hybrid DFT (HSE06) predicts that CaCeN$_{2}$ (calcium cerium nitride) [#166] has a calculated VBM–CBM gap of 2.47 eV.
DFT (PBEsol) predicts that the (11$\bar{2}$0) facet of SrMgZn$_{2}$Si$_{2}$ (strontium magnesium zinc silicide) [#164] (4.2 Å slab) has a calculated VBM–CBM gap of 0.00 eV.
RS-DDH gives AlInGe2O7 [Imma] a calculated VBM–CBM gap of 4.18 eV.
PBEsol+SOC predicts that Cs$_{2}$AlH$_{5}$ (cesium aluminum hydride) [#123] has a calculated VBM–CBM gap of 2.13 eV.
hybrid DFT (HSE06) predicts that K2GaF5 [C2/m] has a calculated VBM–CBM gap of 8.33 eV.
DFT (r2SCAN) gives HfRuSi (hafnium ruthenium silicide) [#46] a calculated VBM–CBM gap of 0.00 eV.
r2SCAN+U gives FrNiGaF$_{6}$ (francium nickel gallium fluoride) [#74] a calculated VBM–CBM gap of 4.83 eV.
hybrid DFT (HSE06) predicts that Na$_{2}$HgZnF$_{8}$ (sodium mercury zinc fluoride) [#2] has a calculated VBM–CBM gap of 1.55 eV.
DFT (r2SCAN) gives Ba2TiNbO6 [Fm-3m] a calculated VBM–CBM gap of 0.00 eV.
r2SCAN+rVV10 predicts that Ag$_{3}$PbCl$_{8}$ (silver lead chloride) [#8] has a calculated VBM–CBM gap of 0.00 eV.
hybrid DFT (HSE06) gives NbIr2Cu [P4/mmm] a calculated VBM–CBM gap of 0.00 eV.
r2SCAN+rVV10 gives Tl$_{2}$CdSnTe$_{4}$ (thallium cadmium tin telluride) [#121] a calculated VBM–CBM gap of 0.53 eV.
hybrid DFT (HSE06) gives Hg15Cd16WO16Se16 [P1] a calculated VBM–CBM gap of 0.00 eV.
hybrid DFT (HSE06) gives Sr$_{3}$CaTi$_{4}$O$_{12}$ (strontium calcium titanium oxide) [#5] a calculated VBM–CBM gap of 3.68 eV.
LAK predicts that N (nitrogen) [#4] (2 GPa) has a calculated VBM–CBM gap of 7.15 eV. When N2 (Pa-3) is measured, the optical gap is 8.5 eV (film, 6 K, VUV absorption).
hybrid DFT (HSE06) predicts that anti-CdI2-type tantalum hemicarbide has a calculated VBM–CBM gap of 0.00 eV. As measured, it has a band gap of 0 eV (a metal, no gap).